C16H8N6 (P21/c)
functional: r²SCAN+rVV10 shifted to the HSE06 gap
photon energy at which the direct absorption coefficient reaches 1 μm⁻¹: 3.04 eV
calculated absorption threshold measured from the band-gap energy: 0.02 eV
photon energy at which the direct absorption coefficient reaches 10 μm⁻¹: 4.21 eV
direct absorption coefficient at 589 nm: 0.00 per μm
theoretical maximum power conversion efficiency of a 0.5 μm thick solar cell from direct absorption: 2.8 %

orthorhombic Sc3Zn3Al (Imm2, No. 44)
functional: r2SCAN
free-carrier plasma frequency: 3.86 eV
√⟨v_F²⟩: 4.16 ×10⁵ m/s
bulk resistivity × electron mean free path: 14.8 ×10⁻¹⁶ Ω m²
plasma frequency along the direction where it is lowest: 2.87 eV
largest principal value of ω_p: 4.92 eV
ρ × λ (best axis): 9.65 ×10⁻¹⁶ Ω m²

tetragonal CaLa2Li3 (P4/mmm, No. 123)
functional: HSE06
ΔH_f: 0.08 eV atom⁻¹

monoclinic La5Ta2O12 (C2/m, No. 12)
functional: r2SCAN
11 component of the elastic stiffness tensor in Voigt notation: 240 GPa
12 component of the elastic stiffness tensor in Voigt notation: 96.0 GPa
13 component of the elastic stiffness tensor in Voigt notation: 109 GPa
22 component of the elastic stiffness tensor in Voigt notation: 232 GPa
23 component of the elastic stiffness tensor in Voigt notation: 95.4 GPa
33 component of the elastic stiffness tensor in Voigt notation: 208 GPa

monoclinic Hg2MoO4 (C2/c, No. 15)
functional: HSE06
ΔH_f: -1.23 eV atom⁻¹

cubic Sc2AlHg (Fm-3m, No. 225), using the Sc2AlIn cell parameters
functional: r2SCAN
softest optical mode frequency at q = 0 (negative if unstable): 107.8 1/cm

cubic Ca4Fe (Pm-3m, No. 221)
functional: r2SCAN
remark: without LO-TO splitting
highest phonon wavenumber at q = 0 (without LO–TO splitting): 222 1/cm

Heusler Ni2HfGa
functional: BEEF-vdW
atomic volume: 14.2 Å^3/atom
experiment: volume = 13.81 Å³/atom (diffraction)